formula & space group & system & theory & remark & result & expt. \\
\hline
tetragonal NaZnAs & P4/nmm, tetragonal & - & r²SCAN with spin–orbit coupling & The undoped crystal's own electrons and holes change the coefficient by 10 μV/K or more up to 10¹⁸ per cm³ at 900 K, and the second set's often at heavier doping and lower temperature too. Those values hang on the gap, and on giving electrons and holes the same relaxation time. r2SCAN usually makes a gap too narrow & undoped Seebeck coefficient (a, 600 K) -239 μV/K; undoped Seebeck coefficient (a, 900 K) -154 μV/K; undoped Seebeck coefficient (c, 600 K) 241 μV/K; undoped Seebeck coefficient (c, 900 K) -81 μV/K & - \\
monoclinic ordered Cs₂Mg₀.₅Cd₀.₅Sn & Cm, monoclinic & - & PET-OMAD-S (machine-learned potential) & - & volume 44.2 Å³/atom & - \\
BaPd2Au10 & Fmmm & - & r2SCAN meta-GGA & - & colour CIELAB (L*) 78; colour CIELAB (a*) 2; colour CIELAB (b*) 5; colour CIELAB (C*) 6 & - \\
BaCa2Ge3O9 & P-1 & - & HSE06 hybrid DFT & - & calculated least direct gap 5.15 eV; calculated band gap with spin-orbit coupling 5.13 eV & - \\
cubic BaLa₂O₄ & Fd3̄m, cubic & Hᵢ defect, in the growth environment that most promotes this defect & r²SCAN with HSE06 band edges & - & formation energy with Fermi level at valence band top (charge +1) -1.73 eV; formation energy with Fermi level at valence band top (charge -1) 5.01 eV & - \\
tetragonal Zr₂Mo₂Si & P4/nmm, tetragonal & - & r2SCAN meta-GGA & - & volume 17.7 Å³/atom & - \\
orthorhombic Ca₃Ag₂In & Cmmm, orthorhombic & - & r2SCAN meta-GGA & - & states at the Fermi level 0.49 per eV per atom & - \\
trigonal InTiS₂ & P3m1, trigonal & - & r²SCAN+rVV10 & - & resistivity times mean free path along worst axis 63.5 ×10⁻¹⁶ Ω m² & - \\
ScRh4Ge6 & I-42m & - & r2SCAN meta-GGA & metallic, and in good metals electrons carry most of the heat & bulk over shear modulus 2.49; longitudinal sound speed 5.41 km/s; transverse sound speed 2.77 km/s; mean sound speed 3.10 km/s; Debye temperature 358 K; minimum lattice thermal conductivity 0.92 W/(m K) & - \\
cubic Ni₄AgIn & F4̄3m, cubic & Pd_Ag defect, 1 in every 4 substituted & r2SCAN meta-GGA & not the ground state; doubtful & density of states within about 0.4 eV of the Fermi level 0.990 states/eV per atom & - \\
tetragonal NdFe₄B₄ & P4₂/n, tetragonal & - & r2SCAN meta-GGA & metallic, and in good metals electrons carry most of the heat & bulk over shear modulus 1.41; longitudinal sound speed 6.64 km/s; transverse sound speed 4.01 km/s; mean sound speed 4.43 km/s; Debye temperature 596 K; minimum lattice thermal conductivity 1.7 W/(m K) & - \\
triclinic AgCrTiS₄ & P1, triclinic & - & r2SCAN meta-GGA & - & energy above hull 18 meV/atom; cohesive energy 4.31 eV/atom; density 4.07 g/cm³ & - \\
Ba2FeInO6 & Fm-3m & - & r²SCAN+U & - & unscreened plasma energy of free electrons 1.88 eV; sunlight absorbed by an opaque piece 70 %; daylight through a 10 nm film 80 %; mean interband ε2 from 800 to 2500 nm 9.6 & - \\
orthorhombic BaSr₂MoN₄ & Pmn2₁, orthorhombic & - & r2SCAN meta-GGA & - & hole mass (along a) 1.1 m_e; hole mass (along c) 3.9 m_e; hole mass (along b) 11 m_e & - \\
hexagonal LiMg₄Os₂H₁₃ & P6₃/mmc, hexagonal & Liᵢ defect & r²SCAN with HSE06 band edges & further charges may be stable & unpaired electrons (charge +1) 0.00; unpaired electrons (charge 0) 1 & - \\
wurtzite AlN & P6₃mc, hexagonal & diffusion of interstitial Co, neutral, unpaired electrons: 1 & HSE06 hybrid DFT & The lowest form's or the saddle's largest moves, in the smaller cell and then in HSE06, add up to over 0.8 Å, so HSE06's value is less sure & migration barrier (within the (0 0 1) plane) 0.76 eV & - \\
hexagonal Ca₃Sn & P6₃/m, hexagonal & - & r2SCAN meta-GGA & - & reflectance (450 nm) 50 %; reflectance (550 nm) 54 %; reflectance (633 nm) 48 %; reflectance (650 nm) 47 % & - \\
monoclinic MgCuAu₃ & C2/c, monoclinic & - & r2SCAN meta-GGA & - & resistivity times mean free path along worst axis 11.6 ×10⁻¹⁶ Ω m² & - \\
tetragonal Na₅LaMo₄O₁₆ & I4₁/a, tetragonal & - & r2SCAN meta-GGA & - & energy above hull 6 meV/atom; cohesive energy 5.39 eV/atom; density 3.85 g/cm³ & - \\
Nb2RuIr9 & P4/mmm & - & r²SCAN+SOC & - & density of states within about 0.4 eV of the Fermi level 0.690 states/eV per atom & - \\
C15 NbCr₂ & - & V_Nb× defect, Nb-rich chemical potentials & r2SCAN meta-GGA & - & unrelaxed formation energy 4.51 eV & - \\
orthorhombic TaRu₂P & Pnma, orthorhombic & - & r2SCAN meta-GGA & - & nearest neighbours (Ru–P) 2.28 Å; nearest neighbours (Ta–P) 2.68 Å & - \\
SnZnS2 & Cm & sheet, 1 layer & HSE06+D3 & - & cleavage energy 0.27 J/m2 & - \\
cubic ordered Rb₀.₂₅Na₀.₇₅CaCl₃ & Im3̄, cubic & - & r²SCAN+rVV10 & - & energy above hull 24 meV/atom; cohesive energy 3.99 eV/atom; density 2.30 g/cm³ & - \\
monoclinic C₅H₅N₅O₅ & C2/c, monoclinic & - & r²SCAN+rVV10 & - & volume 8.9 Å³/atom & volume 9.46 Å³/atom (293 K, diffraction) \\
bilayer with AlOCl on top of MoS₂ & - & - & r²SCAN+rVV10 with HSE06 band edges & - & electron barrier from the lower sheet into the upper 2.81 eV & - \\
tetragonal Cr₄Te₅ & I4/m, tetragonal & - & r2SCAN meta-GGA & - & energy of formation -0.37 eV/atom & - \\
tetragonal TlBa₈Ag₇Te₈F₈(1 0 2) slab & I4̄m2, tetragonal & - & r²SCAN+rVV10 & - & surface energy 0.46 J/m2 & - \\
Rh3Mg2In & P4/mmm & - & r2SCAN meta-GGA & - & energy of formation -0.53 eV/atom & - \\
orthorhombic Nb₃RuCN₂ & Imm2, orthorhombic & - & HISS & - & calculated band gap 0.00 eV & - \\
monoclinic Ni₃Co₂Te₈ & C2/m, monoclinic & - & r2SCAN meta-GGA & - & states at the Fermi level per eV per atom of its element (Ni 3d) 0.64; states at the Fermi level per eV per atom of its element (Co 3d) 0.52; states at the Fermi level per eV per atom of its element (Te 5s) 0.018; states at the Fermi level per eV per atom of its element (Te 5p) 0.44 & - \\
monoclinic PtGa₂S₄ & C2/m, monoclinic & - & r²SCAN+rVV10 & doubtful: a missing or small moment may come from starting with too little spin, or none & energy of formation -0.58 eV/atom & - \\